compound	symmetry	system	method	remark	result	measured
ordered Ta₀.₅Nb₀.₅W₇	Cmmm	-	DFT (r2SCAN)	-	5d-projected electron count per Ta site in the occupied bands 4.0; EF-referenced center of mass of the occupied Ta 5d partial DOS -2.68 eV; 4d-projected electron count per Nb site in the occupied bands 4.3; EF-referenced center of mass of the occupied Nb 4d partial DOS -2.69 eV; 5d-projected electron count per W site in the occupied bands 4.9; EF-referenced center of mass of the occupied W 5d partial DOS -3.00 eV	-
Hf₂RuIr	Cmcm	-	DFT (r2SCAN)	-	5d-projected local density of states at the Fermi level per eV per hafnium atom 0.46; 4d-projected local density of states at the Fermi level per eV per ruthenium atom 0.31; 5d-projected local density of states at the Fermi level per eV per iridium atom 0.23	-
La₂Au₅Al₃	Ibam	-	DFT (r2SCAN)	-	average Bader charge of La 1.67 e; average Bader charge of Au -1.66 e; average Bader charge of Al 1.65 e	-
NaTbSeS	R3m	-	DFT (r2SCAN)	4f levels left out	energy above the hull (EAH) 5 meV per atom; density ρ 5.02 g/cm³	-
C12H34Gd2N2O26P4	P-1	155Gd Mössbauer spectrum	r²SCAN+rVV10	-	Gd isomer shift relative to the SmPd₃ source 0.58 mm/s; quadrupolar coupling constant at the Gd nucleus 4.74 mm/s; principal EFG component Vzz at the Gd site 10.8 ×10²¹ V/m²; asymmetry parameter η of the Gd EFG tensor 0.45	-
ordered GaSb₀.₅P₀.₅	I4̄2d	C on the P site (C_P)	hybrid DFT (HSE06)	-	(-1/0) defect level above the top of the valence band 0.03 eV; (-1/0) defect level below the bottom of the conduction band 1.57 eV	-
La₂Ga₃Si	Pmm2	-	DFT (r2SCAN)	-	5d-projected electron count per La site in the occupied bands 2.1; EF-referenced center of mass of the occupied La 5d partial DOS -1.92 eV; 4f-projected electron count per La site in the occupied bands 0.1; EF-referenced center of mass of the occupied La 4f partial DOS -1.76 eV; 4s-projected electron count per Ga site in the occupied bands 1.0; EF-referenced center of mass of the occupied Ga 4s partial DOS -7.08 eV	-
LiN3	C2/m	(11-1) surface, ending in N over LiN, from the bulk band edges	DFT (r2SCAN)	-	E_vac − E_VBM 6.0 eV	-
CoRuNi₂Cu₈	I4/mmm	-	DFT (r2SCAN)	-	net magnetization 0.3 μB per atom	-
LaY3Al2	Pmc21	-	DFT (r2SCAN)	-	5d-projected electron count per La site in the occupied bands 2.5; EF-referenced center of mass of the occupied La 5d partial DOS -1.34 eV; 4f-projected electron count per La site in the occupied bands 0.1; EF-referenced center of mass of the occupied La 4f partial DOS -0.82 eV; 4d-projected electron count per Y site in the occupied bands 2.0; EF-referenced center of mass of the occupied Y 4d partial DOS -1.39 eV	-
PbNb₂O₆	C2/m	+1.5% biaxial strain in the (001) plane	hybrid DFT (HSE06)	-	min. optical phonon freq. at Γ (imag. as negative) 43.38 cm⁻¹	-
rock salt MgTe	-	-	hybrid DFT (HSE06)	-	calculated energy band gap 1.0 eV	MgTe (F-43m): band gap = 3.6 eV
inverse spinel MgGa₂O₄	P4₁22	Cl on the O site (Cl_O), site 8d at 0.01 0.26 0.75, in the growth that favours it most	r²SCAN with HSE06 band edges	further charges may be stable	defect formation energy ΔHD,q (q = +1, EF = EV) -1.35 eV	-
ScPd₄Pt	Cmmm	-	DFT (r2SCAN)	-	DOS at the Fermi level 0.89 per eV per atom	-
Ni₃P	I4̄	at 300 K	DFT (r2SCAN)	-	heat-carrier mean free path (median) 22 nm; median group velocity of heat-carrying phonons 2.6 km s⁻¹; median phonon lifetime (heat-carrying modes) 6.6 ps	-
BaCa₂Ag	Cmcm	-	DFT (r2SCAN)	-	5d-projected local density of states at the Fermi level per eV per barium atom 1.20; 3d-projected local density of states at the Fermi level per eV per calcium atom 0.61; 4d-projected local density of states at the Fermi level per eV per silver atom 0.029	-
FeB-type TiSi	Pnma	-	fully quasi-harmonic phonons in HSE06 (with r²SCAN's k-mesh correction)	-	HSE06 fully quasi-harmonic mean linear CTE at 300 K 7.7 10⁻⁶/K	linear thermal expansion coefficient = 8.8 10⁻⁶/K (293 to 643 K)
La₂RhIr₃As₄	P4̄m2	193Ir Mössbauer spectrum	DFT (r2SCAN)	-	average isomer shift relative to Ir metal -0.23 mm/s	-
TiV₂B₆	P6/mmm	-	DFT (r2SCAN)	-	CIELAB lightness L* 77; a* (CIELAB colour) 1; b* 0.00; colour coordinate C* (CIELAB) 1	-
Fe2TiO4	Imma	-	DFT (PBE)	-	E_form -1.8 eV/atom	Fe2TiO4 (ulvöspinel, Fd-3m): formation enthalpy = -1497.5 kJ/mol (298 K)
Ba5SSe4	Immm	-	DFT (LDA)	doubtful: it includes the strain energy of another functional's geometry	E_form -2.1 eV/atom	-
Zr3Fe8Al	P3m1	-	DFT (r2SCAN)	-	single-crystal elastic constant C11 256 GPa; single-crystal elastic constant C12 90.2 GPa; single-crystal elastic constant C13 79.9 GPa; single-crystal elastic constant C33 259 GPa; single-crystal elastic constant C44 63.1 GPa; single-crystal elastic constant C14 3.4 GPa	-
Ca₂Pd	I4/mcm	-	DFT (r2SCAN)	-	phonon-limited in-plane resistivity ρab at 300 K 18.91 μΩ cm; ρc (phonon-limited, 300 K) 12.02 μΩ cm; λe-ph 0.198; electron MFP at 300 K 15.70 nm	-
Y₂Ga₃Sn₃	Pmmm	-	DFT (r2SCAN)	-	E_form -0.5 eV/atom	-
VNi₂Rh	Pmmn	-	DFT (r2SCAN)	-	E_form -0.3 eV/atom	-
ordered Cd₀.₇₅Hg₀.₂₅Te	R3m	+2.25% uniaxial strain along [1-100]	Stillinger-Weber (force field)	-	min. optical phonon freq. at Γ (imag. as negative) 31.26 cm⁻¹	-
Sr₃MgSiN₄	Pnna	-	DFT (r2SCAN)	-	volume 16 A^3/atom	-
Pd5In	P-62m	-	DFT (r2SCAN)	-	real part of the dielectric function at 633 nm -8.4; optical dielectric constant (imaginary part, 633 nm) 19	-
LaPt₄Cu	P6̄m2	-	DFT (r2SCAN)	-	3d-projected electron count per Cu site in the occupied bands 9.7; EF-referenced center of mass of the occupied Cu 3d partial DOS -2.76 eV	-
Hf₂V₄Ge₃C₃	C2/c	-	DFT (r2SCAN)	-	average Bader charge of Hf 1.75 e; average Bader charge of V 1.25 e; average Bader charge of Ge -0.92 e; average Bader charge of C -1.92 e	-
alpha-quartz SiO₂	P3₂21	N on the O site (N_O), in the growth that favours it most	r²SCAN with HSE06 band edges	-	formation energy for EF in the middle of the band gap 2.42 eV	-
CaYCuTe2Se	Cmcm	electrons	r²SCAN + spin-orbit coupling	The undoped crystal's own electrons and holes change the coefficient by 10 μV/K or more up to 10¹⁸ per cm³ at 900 K, and the second set's often at heavier doping and lower temperature too. Those values hang on the gap, and on giving electrons and holes the same relaxation time. r2SCAN usually makes a gap too narrow. HSE06 gives these bands a gap of 1.01 eV	maximum power factor divided by relaxation time at 300 K 3.9 ×10¹⁰ W/(m K² s); maximum power factor divided by relaxation time at 600 K 11 ×10¹⁰ W/(m K² s); maximum power factor divided by relaxation time at 900 K 20 ×10¹⁰ W/(m K² s)	-